DFT results

[r2SCAN and r2SCAN+rVV10] RbErS2 (R-3m, no. 166): high-frequency relative permittivity = 4.49, lattice contribution to the static dielectric constant = 6.29, n = 2.12, optical birefringence = 0.206, electronic zero-frequency reflectivity R(0) = 0.129, optical polarizability = 13.5 Å³ per formula unit
[r2SCAN and r2SCAN+rVV10] rhombohedral Bi2Te3 (R-3m): high-frequency relative permittivity = 24.2, lattice contribution to the static dielectric constant = 49.9, n = 4.92, optical birefringence = 0.997, electronic zero-frequency reflectivity R(0) = 0.439, optical polarizability = 37.1 Å³ per formula unit; vs observed: electronic permittivity 85 (in the basal plane), refractive index 9.2 (single crystal, at 11000 nm, 118 K, infrared)
[HSE06] LaAgOTe (P4/nmm, no. 129): high-frequency relative permittivity = 7.03, n = 2.65, optical birefringence = 0.068, electronic zero-frequency reflectivity R(0) = 0.204, optical polarizability = 14.3 Å³ per formula unit
[HSE06] LiFeGe2O6 (C2/c, no. 15): high-frequency relative permittivity = 3.63, n = 1.91, optical birefringence = 0.044, electronic zero-frequency reflectivity R(0) = 0.097, optical polarizability = 12.2 Å³ per formula unit
[r2SCAN and r2SCAN+rVV10] In3AsTeSe2 (Cm): high-frequency relative permittivity = 8.40, lattice contribution to the static dielectric constant = 4.63, n = 2.90, optical birefringence = 0.078, electronic zero-frequency reflectivity R(0) = 0.237, optical polarizability = 36.9 Å³ per formula unit
[r²SCAN] aluminum niobate (Pnc2, no. 30): high-frequency relative permittivity = 4.68, lattice contribution to the static dielectric constant = 18.1, n = 2.16, optical birefringence = 0.139, electronic zero-frequency reflectivity R(0) = 0.135, optical polarizability = 7.96 Å³ per formula unit
[r²SCAN] Sr2(PO4)I (P21/c, no. 14): high-frequency relative permittivity = 2.97, lattice contribution to the static dielectric constant = 4.99, n = 1.72, optical birefringence = 0.038, electronic zero-frequency reflectivity R(0) = 0.070, optical polarizability = 15.1 Å³ per formula unit
[r²SCAN] K3Co(CN)6 (P21/c, no. 14): high-frequency relative permittivity = 2.43, lattice contribution to the static dielectric constant = 3.02, n = 1.56, optical birefringence = 0.014, electronic zero-frequency reflectivity R(0) = 0.048, optical polarizability = 22.1 Å³ per formula unit